We ran DFT (PBEsol) on SrZrN2 (R-3m) (+1.2% biaxial strain in the (0001) plane) and found that its V/N is 15 A^3/atom.
When CsRuRhP₂ (#119) is calculated with r2SCAN meta-GGA, the V/N is 23 A^3/atom.
We ran PET-OMAD-S (machine-learned potential) on MoRu₂Si (#123) and found that its V/N is 13 A^3/atom.
When Y₄Co₃Ga₁₆ (#123) is calculated with r2SCAN meta-GGA, the V/N is 17 A^3/atom.
When B₂AsP (#29) is calculated with r2SCAN+rVV10, the V/N is 13 A^3/atom.
We ran DFT (PBEsol) on KNa2Sb (Fm-3m) and found that its V/N is 28 A^3/atom.
When Sr2V2O7 (Cmc21) is calculated with r2SCAN meta-GGA, the V/N is 13 A^3/atom. In the lab, Sr2V2O7 (P41) shows a volume of 14.50 Å³/atom (diffraction).
When Sc₃Pd₂Au (#123) is calculated with DFT (PBEsol), the V/N is 18 A^3/atom.
We ran r2SCAN+U on Cs₃Cd₂PuBr₉ (#164) and found that its V/N is 37 A^3/atom.
When Mo3S4 (R-3) is calculated with CHGNet 0.3.0 (machine-learned potential), the V/N is 20 A^3/atom. When it is measured, the volume is 18.99 Å³/atom (diffraction).
When Au3Si4P4H (R3m) is calculated with r2SCAN meta-GGA, the V/N is 20 A^3/atom.
When FeB-type YNi (#62) is calculated with MACE-MPA-0 (a learned potential that was trained on PBE), at its own relaxed structure and not DFT's, the V/N is 20 A^3/atom. Experiment gives it a volume of 20.34 Å³/atom (diffraction).